Computed values

LiAuI$_4$ (P2$_1$/c, monoclinic) | optB86b-vdW | V/N 32.9 Å^3/atom; vs expt.: volume 33.09 Å³/atom (diffraction)
CuMn$_2$F$_6$ (Pca2$_1$, orthorhombic) | r2SCAN+U | mass per unit volume 4.63 g/cm3 | signed distance to the hull of all other phases (positive above) 18 meV atom⁻¹
AgCuAl$_2$ (Fm$\bar{3}$m, cubic) | PET-OMAD-S (machine-learned potential) | lowest zone-centre optic mode frequency (negative when imaginary) 78.90 cm-1
Ba2TaAg3P4 (P42/nnm) | r²SCAN | bulk elastic modulus 60 GPa
Ba$_5$(Se$_3$)(HF$_2$)$_2$F$_6$ (P1, triclinic) | r2SCAN+rVV10 | V/N 19.7 Å^3/atom
HfSiC$_2$ (P$\bar{4}$m2, tetragonal) | PET-OMAD-S (machine-learned potential) (remark: without LO-TO splitting) | top zone-centre optical mode 765 cm-1
Ag (Fm-3m), -0.75% biaxial strain in the (001) plane | GGA-PBEsol | product of resistivity and electron mean free path along the c direction 8.323 10⁻¹⁶ Ω m²
InP, -1.5% uniaxial strain along [001] | rev-vdW-DF2 (remark: doubtful: the gap is so narrow that the bands may be inverted) | harmonic mean of the directional hole effective masses 0.065 m0; vs expt.: unstrained InP (F-43m): hole mass 0.64 m_e (density-of-states)
UFeNiRh$_4$ (P4/mmm, tetragonal) | GGA-PBE | net magnetization 0.58 μ_B/atom
Li$_9$Sn$_4$ (P6$_3$/mmc, hexagonal) | MACE-MPA-0 (machine-learned potential) | lowest zone-centre optic mode frequency (negative when imaginary) 22.94 cm-1
Rb$_2$CuTaS$_4$ (Fddd, orthorhombic) | r2SCAN+rVV10 | mass per unit volume 4.13 g/cm3 | signed distance to the hull of all other phases (positive above) 6 meV atom⁻¹ | cohesion energy 4.57 eV per atom
hexagonal Rb2ThF6 (P-62m, hexagonal) | r²SCAN | mass per unit volume 5.50 g/cm3 | signed distance to the hull of all other phases (positive above) -25 meV atom⁻¹ | cohesion energy 5.29 eV per atom
tetragonal SiS$_2$ (I$\bar{4}$2d, tetragonal), on the lattice of GeS2 | GGA-PBEsol | calculated bandgap energy 3.13 eV
ordered K$_{2.5}$Na$_{2.5}$GaO$_4$ (P2$_1$, monoclinic) | r²SCAN | V/N 16.0 Å^3/atom
Ba$_3$ZrTi$_2$O$_9$ (Cmm2, orthorhombic), V$_\text{O}$[0] (next to 1 Ti and 1 Zr), 30-atom cell, from the pure elements | SevenNet-0+D3(BJ) (machine-learned potential) | defect formation enthalpy ΔH$_f$ 5.62 eV
η-AuSn$_4$(001) (Ccce, orthorhombic), 9.7 Å film | GGA-PBE (remark: doubtful: it includes the strain energy of another functional's geometry) | surface energy γ 0.37 J/m²
K$_3$NbSe$_4$ (I$\bar{4}$3m, cubic) | r2SCAN+rVV10 | calculated direct band gap 1.94 eV
Tl$_2$Po$_2$O$_5$ (I$\bar{4}$m2, tetragonal) | HSE | calculated direct band gap 1.41 eV
Ca2CdCl6 (C2/c) | r2SCAN+rVV10 | formation energy -2.28 eV per atom
Cs3SrTlPb3 (Cmc21) | r²SCAN | mass per unit volume 5.66 g/cm3 | signed distance to the hull of all other phases (positive above) 25 meV atom⁻¹ | cohesion energy 2.21 eV per atom
Na$_2$BaSnS$_4$ (I$\bar{4}$2m, tetragonal) | r²SCAN | ion-clamped dielectric constant (r²SCAN) 4.27
CaF2 (Fm-3m) | GGA-PBEsol | harmonic mean of the directional hole effective masses 1.898 m0
UO$_2$(SeO$_4$) (P2$_1$/c, monoclinic) | HSE06+D3 | formation energy -1.91 eV per atom; vs expt.: UO2(SeO4) (phase not stated): formation enthalpy -1539.3 kJ/mol (298.15 K)
Sn2GeSi7 (Cm) | HSE06@PBE | calculated bandgap energy 0.86 eV
ordered PbZr$_{0.5}$Hf$_{0.5}$O$_3$ (P4/mmm, tetragonal) | HSE | calculated minimum direct band gap 3.486 eV
Mg$_2$RhB$_6$ (C2/m, monoclinic) | r²SCAN | net magnetization 0.00 μ_B/atom
AlCu (P4/mmm, tetragonal), under +1.5% of biaxial strain in the (001) plane | GGA-PBEsol | unit-cell edge length a 2.860 Å | c-axis length 3.210 Å
WSiO$_5$ (P4/n, tetragonal) | r2SCAN+rVV10 | signed distance to the hull of all other phases (positive above) 15 meV atom⁻¹
CdTe, +2.4% uniaxial strain along [110], other dimensions held | HSE | calculated bandgap energy 1.44 eV; vs expt.: unstrained CdTe (zinc blende, F-43m): band gap 1.47 eV (298 K)
rock-salt BaS (Fm-3m), -1.6% biaxial strain in the (110) plane | vdW-DF-cx | calculated minimum direct band gap 2.269 eV; vs expt.: unstrained BaS (NaCl type, Fm-3m): smallest direct gap 3.94 eV (single crystal, 2 K, direct gap at X point)
YHfFe4 (F-43m) | GGA-PBE | net magnetization 1.06 μ_B/atom
ordered In$_{0.5}$Ga$_{0.5}$Se$_{0.5}$Te$_{0.5}$ (P3m1, trigonal), 2D slab, 4 layers | SevenNet-0+D3(BJ) (machine-learned potential) | cleaving energy 0.36 J/m²